LaTe2Tl (space group R-3m, no. 166) was studied in HSE06 hybrid DFT, where its calculated VBM–CBM gap equals 1.33 eV. RaTe4Th (space group P2_1, no. 4) (gap: G0W0, wavelength: 1064, thickness: 500) was studied in r²SCAN+rVV10 with independent particles and G0W0's gap, where absorption reaches 1 per μm (remark: by direct transitions alone, 0.63 eV above the indirect gap), where its E(α = 1 μm⁻¹) equals 1.36 eV. hexagonal antiperovskite Ba3NSb (space group P6_3/mmc, no. 194) was studied in r²SCAN+rVV10 (remark: without LO-TO splitting), where its maximum zone-center phonon frequency (no LO-TO splitting) equals 453 1/cm. rock-salt gallium monotelluride (space group Fm-3m, no. 225) was studied in r²SCAN+rVV10, where its V/N equals 24.7 Å3/atom. As measured, GaTe (C2/m) has a volume of 29.94 Å³/atom (diffraction). Within DFT (PBEsol), ZrSiC2 (space group P3m1) is found to have an elastic stiffness coefficient c33 of 226.3 GPa, an elastic stiffness coefficient c44 of 32.37 GPa, a polycrystalline Poisson's ratio ν (Hill average) of 0.357, a speed of sound (longitudinal, polycrystalline) of 7.201 km s⁻¹, a transverse acoustic velocity vT in polycrystalline form of 3.396 km s⁻¹ and a Debye temperature derived from elastic moduli of 481.7 K. Within r²SCAN+rVV10, AgFPbSe (space group P4/nmm, no. 129) is found to have a V/N of 19.9 Å3/atom. GeHfSe (space group P4/nmm, no. 129) was studied in r2SCAN meta-GGA, where its mass density equals 9.70 g/cm^3, its decomposition energy (negative if stable) equals -28 meV atom⁻¹, its energy of cohesion equals 5.30 eV per atom and its D(EF) equals 0.11 per eV per atom. As measured, it has a density of 9.8 g/cm³ (tetragonal, X-ray density from lattice parameters). Within DFT (PBE), NiCuAl (space group I4mm) is found to have an electronic DOS in a window of about ±0.2 eV centered on the Fermi energy of 0.446 states/eV per atom and a mean Fermi speed of 6.598 10⁵ m/s.